Simulation summary

r2SCAN meta-GGA gives monoclinic bismuth sulfate (Bi$_{2}$(SO$_{4}$)$_{3}$) [C2/c, monoclinic] a formation enthalpy of -1.47 eV per atom. Experiment gives Bi2(SO4)3 (phase not stated) a formation enthalpy of -2544.3 kJ/mol (298 K).
r2SCAN meta-GGA predicts that tetragonal NiRhPt$_{2}$ intermetallic [P4/mmm, tetragonal] has a formation enthalpy of -0.06 eV per atom.
r2SCAN meta-GGA predicts that tetragonal Ta$_{4}$OsFe$_{3}$ intermetallic [P4/mmm, tetragonal] has a formation enthalpy of -0.17 eV per atom.
DFT-LDA gives ZrTiZn10 [C2/m] (remark: doubtful: it includes the strain energy of another functional's geometry) a formation enthalpy of -0.14 eV per atom.
DFT (PBEsol) gives orthorhombic Co$_{5}$Ga$_{6}$ intermetallic [Immm, orthorhombic] a formation enthalpy of -0.33 eV per atom.
r2SCAN meta-GGA predicts that monoclinic La$_{3}$RhIr intermetallic [C2/m, monoclinic] has a formation enthalpy of -0.71 eV per atom.
vdW-DF-cx gives Ti2PtPd [Cmmm] (remark: doubtful: it includes the strain energy of another functional's geometry) a formation enthalpy of -0.76 eV per atom.
OFR2 gives hexagonal TiCuPt intermetallic [P6$_{3}$/mmc, hexagonal] (remark: doubtful: it includes the strain energy of another functional's geometry) a formation enthalpy of -0.58 eV per atom.
r²SCAN+SOC predicts that monoclinic ZrSc$_{5}$Ru$_{8}$In$_{2}$ intermetallic [P2/m, monoclinic] (remark: doubtful: it includes the strain energy of another functional's geometry) has a formation enthalpy of -0.51 eV per atom.
r2SCAN meta-GGA gives orthorhombic Ce$_{3}$Ag$_{4}$Sn$_{4}$ intermetallic [Immm, orthorhombic] a formation enthalpy of -0.57 eV per atom.
r2SCAN meta-GGA gives orthorhombic Cs$_{2}$H$_{2}$F$_{3}$Cl [Fmm2, orthorhombic] a formation enthalpy of -2.17 eV per atom.
optB88-vdW gives monoclinic tin mercury selenide (Sn$_{5}$HgSe$_{6}$) [C2/m, monoclinic] (remark: doubtful: it includes the strain energy of another functional's geometry) a formation enthalpy of -0.41 eV per atom.
AM05 gives CdGeP2 [R3m] (remark: doubtful: it includes the strain energy of another functional's geometry) a formation enthalpy of 0.07 eV per atom. Experimentally, CdGeP2 (I-42d) has a formation enthalpy of -97.2 kJ/mol, or -0.252 eV/atom.
DFT-LDA predicts that rhombohedral Si$_{3}$Te$_{4}$ [R$\bar{3}$m, rhombohedral] has a formation enthalpy of 0.07 eV per atom.
r²SCAN+rVV10 predicts that orthorhombic SnZrSe$_{3}$S [Pmn2$_{1}$, orthorhombic] has a formation enthalpy of -0.99 eV per atom.
r2SCAN meta-GGA predicts that monoclinic TiPtZn$_{2}$ intermetallic [P2$_{1}$/m, monoclinic] has a formation enthalpy of -0.59 eV per atom.
r2SCAN meta-GGA gives trigonal barium yttrium hafnium oxide (Ba$_{3}$YHf$_{2}$O$_{9}$) [P$\bar{3}$m1, trigonal] a formation enthalpy of -3.42 eV per atom.
r2SCAN meta-GGA gives orthorhombic yttrium gallium telluride (Y$_{7}$Ga$_{2}$Te$_{2}$) [Imm2, orthorhombic] a formation enthalpy of -0.89 eV per atom.
RPA@r²SCAN gives LiNbO3-type MgTiO3 [R3c] a formation enthalpy of -3.17 eV per atom. In the lab, MgTiO3 (R-3) shows a formation enthalpy of -1570 kJ/mol (298 K, Kubaschewski's thermochemical tables).
r2SCAN meta-GGA predicts that a random alloy of Cu2.25Ag0.75PSe4 [Pmn21] has a formation enthalpy of -0.18 eV per atom.
r2SCAN meta-GGA predicts that orthorhombic Al$_{5}$O$_{3}$N$_{3}$ [Pmm2, orthorhombic] has a formation enthalpy of -2.28 eV per atom.
r²SCAN+rVV10 gives rhombohedral AlCsSbH [R3m, rhombohedral] a formation enthalpy of -0.47 eV per atom.
DFT (PBEsol) gives monoclinic La$_{8}$Cu$_{2}$Ag intermetallic [C2/m, monoclinic] a formation enthalpy of -0.07 eV per atom.
r2SCAN meta-GGA predicts that tetragonal platinum silver boride (Pt$_{2}$Ag$_{2}$B) [P4/mbm, tetragonal] has a formation enthalpy of -0.19 eV per atom.
r2SCAN meta-GGA gives tetragonal Y$_{2}$MgIn$_{9}$ intermetallic [P4/mmm, tetragonal] a formation enthalpy of -0.35 eV per atom.
r2SCAN meta-GGA gives monoclinic lithium manganese tin sulfide (Li$_{2}$MnSnS$_{4}$) [Pc, monoclinic] a formation enthalpy of -1.08 eV per atom.
DFT-LDA gives tetragonal chromium titanium niobium nitride (CrTiNbN$_{3}$) [I4mm, tetragonal] (remark: not the ground state) a formation enthalpy of -1.39 eV per atom.
HSE06 hybrid DFT gives orthorhombic tungsten trioxide (WO$_{3}$) [Pnma, orthorhombic] a formation enthalpy of -2.12 eV per atom. Experiment gives WO3 (P21/c) a formation enthalpy of -195.7 kcal/mol (298 K).
r2SCAN meta-GGA gives Ba5As2OSe [P4/mmm] a formation enthalpy of -1.87 eV per atom.
r2SCAN meta-GGA gives orthorhombic GaHg$_{2}$AgSe$_{2}$S$_{2}$ [Fmm2, orthorhombic] a formation enthalpy of -0.41 eV per atom.
DFT (PBEsol) predicts that trigonal magnesium cadmium mercury telluride (Mg$_{2}$CdHgTe$_{4}$) [P3m1, trigonal] has a formation enthalpy of -0.54 eV per atom.
HSE06 hybrid DFT predicts that tetragonal BeCu$_{2}$ intermetallic [I4/mmm, tetragonal] has a formation enthalpy of -0.04 eV per atom.